Computed values

Within r2SCAN meta-GGA, monoclinic Ca3Mg7Ga4 (space group C2/m) is found to have an atomic volume of 23.3 A^3/atom. tetragonal NiPdCu4 (space group P4/mmm) was studied in r2SCAN meta-GGA, where its atomic volume equals 11.8 A^3/atom. Within r2SCAN meta-GGA, Ba4N2HBr (space group R-3m) is found to have an atomic volume of 26.7 A^3/atom. Within r²SCAN+rVV10, triclinic AgPbH2Cl8 (space group P-1) is found to have an atomic volume of 24.1 A^3/atom. zinc-blende indium monophosphide (-2% biaxial strain in the (110) plane) was studied in LDA+SOC, where its atomic volume equals 24.1 A^3/atom. In experiments on unstrained InP (F-43m), the volume is 25.03 Å³/atom (diffraction). Within r2SCAN meta-GGA, MgRh14Cu (space group P4/mmm) is found to have an atomic volume of 13.7 A^3/atom. Within DFT (PBEsol), hexagonal Ca3Ag3As2Sb (space group P-62m) is found to have an atomic volume of 21.6 A^3/atom. MgLu3Rh3Cu2 (space group Amm2) (-0.8% biaxial strain in the (001) plane) was studied in PET-OMat-S (machine-learned potential), where its atomic volume equals 18.0 A^3/atom. Within HSE06 hybrid DFT, tetragonal cadmium metatantalate (space group P4_2/mnm) is found to have an atomic volume of 12.4 A^3/atom. monoclinic Sr2Rh3O8 (space group C2/m) was studied in r2SCAN meta-GGA, where its atomic volume equals 13.7 A^3/atom. tetragonal silicon(IV) oxide (space group I4/m) was studied in r2SCAN meta-GGA, where its atomic volume equals 9.4 A^3/atom. Experimentally, SiO2 (P3221) has a volume of 12.56 Å³/atom (diffraction). Within PBEsol0+SOC, fergusonite lutetium orthoniobate (+2% biaxial strain in the (001) plane) is found to have an atomic volume of 11.8 A^3/atom. Within EAM (force field), orthorhombic Ti4PdPt3 (space group Fmm2) is found to have an atomic volume of 16.3 A^3/atom. monoclinic LuHOSe (space group P2_1/m) was studied in r2SCAN meta-GGA, where its atomic volume equals 15.9 A^3/atom. Within r2SCAN meta-GGA, tetragonal CaCo2GeSi (space group I4mm) is found to have an atomic volume of 15.3 A^3/atom. Within r2SCAN meta-GGA, rhombohedral Ba3Lu4O9 (space group R3) is found to have an atomic volume of 16.1 A^3/atom. Measurements on it find a volume of 16.24 Å³/atom (diffraction).